First-principles data

- C12H34N2Nd2O26P4 (P-1): r2SCAN+rVV10 E_form -1.16 eV atom⁻¹
- SnH6C2OSF2 (P-1): r2SCAN+rVV10 effective mass of electrons at an angle of 6° to the crystallographic a axis 0.96 m0, me* at 10° from the (010) plane normal 1.6 m0, effective mass of electrons at an angle of 7° to the normal of the ab plane 5.9 m0
- In(TeO3)Cl (P21/c), one indium and one tellurium atom with their lattice sites swapped, charge: 0: r2SCAN+rVV10 total energy change on exchanging the positions of two nearby atoms 2.36 eV
- CsMg4SbAs2 (P4/mmm): DFT-r2SCAN hole effective mass (harmonic mean over directions) 1.262 m0
- CdI2-type VI2 (P-3m1): r2SCAN+rVV10 interlayer sliding barrier 1.09 meV/Å²
- Ba2CaP2 (P21/c), conduction-band electrons: HSE06 + spin-orbit coupling S (300 K, doping 1e+18 cm⁻³) -558 μV/K, S (300 K, doping 1e+19 cm⁻³) -360 μV/K, S (300 K, doping 1e+20 cm⁻³) -169 μV/K, S (300 K, doping 1e+21 cm⁻³) -36 μV/K
- Pd12In2AlGa (I4/mmm): SevenNet-l3i5 (machine-learned potential) E_form -0.50 eV atom⁻¹
- WS2/SnSe2 van der Waals heterostructure: r2SCAN+rVV10 binding energy per unit area 15.14 meV/Å², interlayer distance 3.461 angstrom, interlayer dipole step -0.002 eV
- Mg6PtCu2 (Immm): DFT-r2SCAN optical dielectric constant (real part, 633 nm) -20, dielectric loss factor ε″ at 633 nm wavelength 14
- Mn7CrO16 (P2/m): r2SCAN+U shifted to the HSE06 gap refractive index extrapolated to infinite wavelength 2.42, high-frequency dielectric constant 5.88, 589 nm refractive index 2.63, birefringence in the long-wavelength limit 0.046, birefringence at 589 nm 0.139, photon energy hν at the 1 per micron onset of direct absorption 2.32 eV
- BiNiSe (P213): DFT-r2SCAN mean atomic volume 20.1 Å³ per atom
- rock-salt BaO (Fm-3m): r2SCAN+rVV10 bulk modulus K 79 GPa; vs measured: bulk modulus 75.4 GPa
- BaSr4Al5Sn (P-6m2): DFT-r2SCAN wavelength of the reflectance dip 440 nm, minimum reflectance of the dip 48 %
- MnMo2O8 (P-1), absolute temperature 600 K: r2SCAN+U+rVV10 phonon thermal conductivity 4.4 W/(m·K), κL (isotopically pure) 4.4 W/(m·K), lattice thermal conductivity at a grain size of 100 nm 3.3 W/(m·K), phonon thermal diffusivity 1.5 mm²/s, isochoric heat capacity per unit volume 2.96 MJ/(m³ K), heat-capacity-weighted anharmonic phonon linewidth as a percentage of frequency 3.2
- cubic SrF2(111)/t-HfO2(100), coincidence cell 2: r2SCAN+rVV10 with HSE06 band edges ΔEv (film relative to the substrate) -2.75 eV, ΔEc (film relative to the substrate) 0.0177 eV
- SrCuSbOSe2 (P21/m), Mg on Cu's site, in the growth that favours it most: r2SCAN with HSE06 band edges formation energy with the Fermi level at midgap 1.67 eV
- Ag2HgSiSeS3 (P1), spin polarization neglected: DFT-r2SCAN calculated lowest direct bandgap 1.36 eV
- ZnHOF (R3m), input geometry with Cm symmetry: DD-r2SCANH calculated band gap Eg 7.61 eV; vs measured: ZnHOF (Pna21): optical gap 3.6 eV (298 K, direct transition assumed in Tauc analysis, UV-Vis Tauc plot)
- amorphous Sb36Ge8Te56: r2SCAN+rVV10 (remark: a learned potential made the glass; this method failed its lab check; its conductivities tend to be low) thermal conductivity at 100 K from Allen-Feldman theory 0.145 W/(m·K), thermal conductivity at 150 K from Allen-Feldman theory 0.150 W/(m·K), thermal conductivity at 200 K from Allen-Feldman theory 0.153 W/(m·K), thermal conductivity at 250 K from Allen-Feldman theory 0.154 W/(m·K), thermal conductivity at 400 K from Allen-Feldman theory 0.155 W/(m·K), thermal conductivity at 500 K from Allen-Feldman theory 0.155 W/(m·K)
- cubic InP(110)/B3 AlSb(110): r2SCAN+rVV10 with HSE06 band edges ΔEv (film relative to the substrate) -0.69 eV
- Y4IrGe8 (Pmm2): DFT-r2SCAN ρλ along the worst axis 88.0 ×10⁻¹⁶ Ω m²
- Li2LaBiSe4 (P2/m): r2SCAN+rVV10 mean atomic volume 24.7 Å³ per atom
- Mo3Ru2Ni (P-6m2): DFT-r2SCAN lowest zone-center optical phonon frequency (negative if imaginary) 65.63 cm⁻¹
- YScAsSe (R3m): DFT-r2SCAN partial DOS of Y 4d states at EF per eV and Y atom 1.23, partial DOS of Sc 3d states at EF per eV and Sc atom 0.82, partial DOS of As 4s states at EF per eV and As atom 0.004, partial DOS of As 4p states at EF per eV and As atom 0.062, partial DOS of Se 4p states at EF per eV and Se atom 0.050